Simulation summary

[r2SCAN meta-GGA] Mg2Cu2In (space group C2/m): cell volume per atom = 17.6 A^3/atom
[r2SCAN meta-GGA] NaSrP (space group F-43m): cell volume per atom = 29.0 A^3/atom
[r2SCAN meta-GGA] tetragonal AgO: cell volume per atom = 13.4 A^3/atom; vs experiment: volume = 13.31 Å³/atom (diffraction)
[r2SCAN meta-GGA] MgZn5S4Te2 (space group Cm): cell volume per atom = 22.9 A^3/atom
[PBEsol+D3(BJ)] In3NAs2 (space group I-4m2): cell volume per atom = 22.5 A^3/atom
[r2SCAN+U+rVV10] CuMn2O5 (space group C2/c): cell volume per atom = 9.6 A^3/atom
[GGA-PBEsol] InPbSb (space group P6_3mc), +3% isotropic strain within the (0001) plane: cell volume per atom = 31.2 A^3/atom
[r2SCAN meta-GGA] In3BP2Sb2 (space group Pm): cell volume per atom = 23.3 A^3/atom
[rMS-RPBEl] LuCoIrGe2 (space group I-4m2): cell volume per atom = 16.1 A^3/atom
[r2SCAN meta-GGA] Sr2MnO3 (space group Immm), -1% uniaxial strain along [010]: cell volume per atom = 14.7 A^3/atom
[r2SCAN meta-GGA] Zr6GaP2 (space group P-62m): cell volume per atom = 19.4 A^3/atom
[GGA-PBEsol] RuGaCl6 (space group R-3), +1.5% isotropic strain within the (0001) plane: cell volume per atom = 20.6 A^3/atom
[SCAN+rVV10] ScNi2Pt2Au (space group Imm2): cell volume per atom = 14.5 A^3/atom
[AM05] D019 Co3Mo (space group P63/mmc): cell volume per atom = 11.0 A^3/atom; vs experiment: volume = 11.69 Å³/atom (diffraction)
[r2SCAN meta-GGA] La3Ni4Br (space group R-3m): cell volume per atom = 22.6 A^3/atom
[MACE-MPA-0 (machine-learned potential)] LaCuNiGe2 (space group P4/nmm): cell volume per atom = 17.9 A^3/atom
[GGA-PBEsol] VMnAl2 (space group P4/mmm), -3% isotropic strain within the (001) plane: cell volume per atom = 13.1 A^3/atom
[r2SCAN meta-GGA] w-BAs: cell volume per atom = 13.7 A^3/atom; vs experiment: BAs (F-43m): volume = 13.63 Å³/atom (diffraction)
[r2SCAN meta-GGA] Ca5VP4 (space group C2/m): cell volume per atom = 23.9 A^3/atom
[r2SCAN meta-GGA] Cs2MgTe2 (space group Ibam): cell volume per atom = 45.6 A^3/atom
[r2SCAN meta-GGA] AgHg2GaSe4 (space group I-42m): cell volume per atom = 27.2 A^3/atom
[r2SCAN meta-GGA] NiO (space group R3m): cell volume per atom = 11.0 A^3/atom; vs experiment: NiO (Fm-3m): volume = 9.12 Å³/atom (diffraction)
[r2SCAN meta-GGA] Ca3Ga4 (space group Immm): cell volume per atom = 24.7 A^3/atom
[r2SCAN+rVV10] TlAgHg2S4 (space group I-42m): cell volume per atom = 25.4 A^3/atom